* Sn2O(CN2) [#56], F at the O position: DD-RSH-CAM (1+/1−) defect level above the top of the valence band 2.17 eV, (1+/1−) defect level below the bottom of the conduction band 0.30 eV
* Y2Cu3Ga6 [#189]: DFT (r2SCAN) compression modulus 94 GPa
* Ta8CoSi3 [Cmme], partner: Cu(111): r²SCAN+rVV10 DFT (r2SCAN+rVV10) work of adhesion to the copper (111) surface 4.49 J/m^2, wetting ratio with the copper (111) surface calculated using r2SCAN with the rVV10 van der Waals correction 1.21
* CaFe3F9 [#11]: r²SCAN+U elastic constant C11 107 GPa, elastic constant C12 38.1 GPa, elastic constant C13 65.2 GPa, elastic constant C22 146 GPa, elastic constant C23 32.4 GPa, elastic constant C33 112 GPa
* amorphous SiO2/largely crystalline HfO2 with a layer of Zr oxide at 3.6×10¹⁴ cations/cm²: DFT (r2SCAN) (remark: a learned potential made the glass; this method failed its lab check) change in threshold voltage -0.005 V, added thickness 1.338 Å, excess energy per cation over the crystalline oxide 0.443 eV
* Na2LaPrS4 [P2/m]: r²SCAN+rVV10 CBM effective mass 0.62 m0
* chalcopyrite MgGeSb2: r²SCAN+rVV10 and r²SCAN longitudinal e_max 0.03 C m⁻², largest longitudinal piezoelectric modulus d 0.5 pC/N, maximum shear piezoelectric response d_shear 1.7 pC/N, magnitude of the hydrostatic piezoelectric coefficient d_h 0.0 pC/N, maximum longitudinal piezoelectric voltage coefficient g_33* 3.9 mV m/N, square of the maximum thickness-mode electromechanical coupling factor 0.0 %
* FeCoPd6 [#123]: DFT (r2SCAN) maximum magnetic moment on an individual atom 3.56 μB, saturation magnetisation μ_0M_s 0.77 T, unsigned degree of spin polarisation at E_F 57 %, energetic preference for ferromagnetism over the lowest-lying alternative ordering 5 meV per magnetic atom
* BiTeI [#186]: r²SCAN+rVV10 E_f -0.41 eV/atom [expt.: BiTeI (P3m1): formation enthalpy -82.58 kJ/mol (298 K, EMF data of Aliev and Babanly 2008)]
* cubic antiperovskite Ca3GeO [Pm-3m], +2% biaxial strain in the (001) plane: BLYP+D3 theoretical bandgap 0.00 eV [expt.: unstrained Ca3GeO (Imma): band gap 0.8 eV (powder, diffuse reflectance)]
* CuMn2InS4 [#121], at the lattice parameters of CuMn2InSe4: TASK magnetic moment 0.00 μB/atom
* HfZrNbPd [P4mm]: DFT (r2SCAN) DOS at E_F with SOC 0.79 per eV per atom
* ZnBeSe2 [I-42d], Se on Zn's site: hybrid DFT (HSE06) (2+/1+) defect level above the top of the valence band 0.16 eV, (2+/1+) defect level below the bottom of the conduction band 3.45 eV, (1+/0) defect level above the top of the valence band 0.69 eV, (1+/0) defect level below the bottom of the conduction band 2.92 eV, (0/1−) defect level above the top of the valence band 2.10 eV, (0/1−) defect level below the bottom of the conduction band 1.51 eV
* LaIr2SnP [#129]: DFT (r2SCAN) interband ε_2 averaged over 800–2500 nm 23
* Ba6MgAl2 [Immm]: DFT (r2SCAN) magnetic moment 0.16 μB/atom
* Cs2Hg2UCl6 [#12]: r²SCAN+rVV10 distance to the convex hull 137 meV atom⁻¹, E_coh per atom 3.35 eV/atom, density ρ 4.94 g/cm^3, energy of formation including the spin-orbit interaction -1.792 eV/atom
* CaPtAuAl5 [#44]: DFT (r2SCAN) Ca 3d partial density of states at the Fermi level per eV per Ca atom 0.19, Pt 5d partial density of states at the Fermi level per eV per Pt atom 0.15, Au 5d partial density of states at the Fermi level per eV per Au atom 0.061, Al 3p partial density of states at the Fermi level per eV per Al atom 0.22
* La2O2(SO4) [#15], mobile holes (h⁺): HSE06 + spin-orbit coupling thermopower S with 1e+18 carriers/cm³ at 900 K 842 μV K⁻¹, thermopower S with 1e+19 carriers/cm³ at 900 K 644 μV K⁻¹, thermopower S with 1e+20 carriers/cm³ at 900 K 445 μV K⁻¹, thermopower S with 1e+21 carriers/cm³ at 900 K 245 μV K⁻¹
* a-La-Ti-Ca-W (26 at.% Ti, 24 at.% Ca and 6 at.% W, balance La): DFT (r2SCAN) (remark: a learned potential made the glass; the alloy has partly unmixed) harmonic phonon specific heat at 500 K 0.262 J/(g K), harmonic phonon specific heat at 600 K 0.263 J/(g K)
* Ti3VC4 [#139]: DFT (r2SCAN) interband ε_2 at 3 eV 19, interband ε_2 at 5 eV 11
* ScSe(100) [Fm-3m]/BaO(100) [Fm-3m] interface: r²SCAN+rVV10 d_min (film–substrate) 2.01 Å, interfacial dipole energy 2.16 eV
* AlB2N3 [#186], under 12 GPa pressure: DFT (PBEsol) theoretical bandgap 3.49 eV
* RbSmS2(10-14) [R-3m]/Tm2O2S(0001) [P-3m1] interface, fit 2: r²SCAN+rVV10 separation work 0.596 J/m^2, d_min (film–substrate) 2.26 Å, interfacial dipole energy -0.477 eV
* BaPbGeO4 [P212121]: DFT (r2SCAN) highest lattice vibrational frequency 790 cm⁻¹, highest long-wavelength LO phonon frequency ω_LO 790 cm⁻¹, phonon band centre 294 cm⁻¹, first-moment Debye temperature 564 K, max. phononic bandgap width 197 cm⁻¹, ZPE 54.7 meV atom⁻¹
* Cu2Cd0.9Zn0.1GeTe4 [#121], chemically disordered alloy: r²SCAN+rVV10 mean nearest-neighbour Cd–Te distance 2.82 Å, mean nearest-neighbour Zn–Te distance 2.67 Å
* Sc2Ti3N4 [#164]: DFT (r2SCAN) theoretical bandgap 0.00 eV
* CaEu2SbO6 [#14]: DFT (r2SCAN) E_f -2.82 eV/atom
* ordered Ba0.5Sr0.5Te2 [#125]: HSE06 + spin-orbit coupling undoped conductivity σ divided by scattering time τ at 600 K 0.0010 ×10¹⁸ per Ω m s, undoped conductivity σ divided by scattering time τ at 900 K 0.039 ×10¹⁸ per Ω m s
* CsPrCuTe3 [#63]: DFT (r2SCAN) minimum principal-axis plasma energy ħω_p,min 0.91 eV, ratio of the second-largest to the largest principal plasma energy 0.68, flat-surface absorptance averaged over the solar spectrum 72 %, plasmonic quality factor −ε_1/ε_2 at 1550 nm 1.23, reflectivity at 1550 nm 61 %, 1550 nm reflectivity contrast between light polarizations 60 points
* NpIn3 [#221]: Meep, on r²SCAN wire-grid extinction ratio (ER) at λ = 365 nm 23.8 dB, optical transmission through the wire-grid polarizer (WGP) at 365 nm 67 %
* BeZnSi2P4 [I-4], interstitial H, in the growth that favours it most: r²SCAN with HSE06 band edges formation energy in the +1 charge state with the Fermi level at the valence band maximum 0.79 eV, formation energy in the -1 charge state with the Fermi level at the valence band maximum 3.50 eV
* matlockite-type NdOCl, temperature: 300 K: DFT (r2SCAN) lattice thermal conductivity (k_L) 5.9 W/(m K), isotope-pure lattice thermal conductivity (LTC) 6.0 W/(m K), lattice thermal conductivity at a grain size of 100 nm 4.6 W/(m K), thermal diffusivity of the lattice 3.0 mm²/s, isochoric heat capacity Cv 1.95 MJ/(m³ K), heat-capacity-weighted relative anharmonic linewidth (% of phonon frequency) 2.0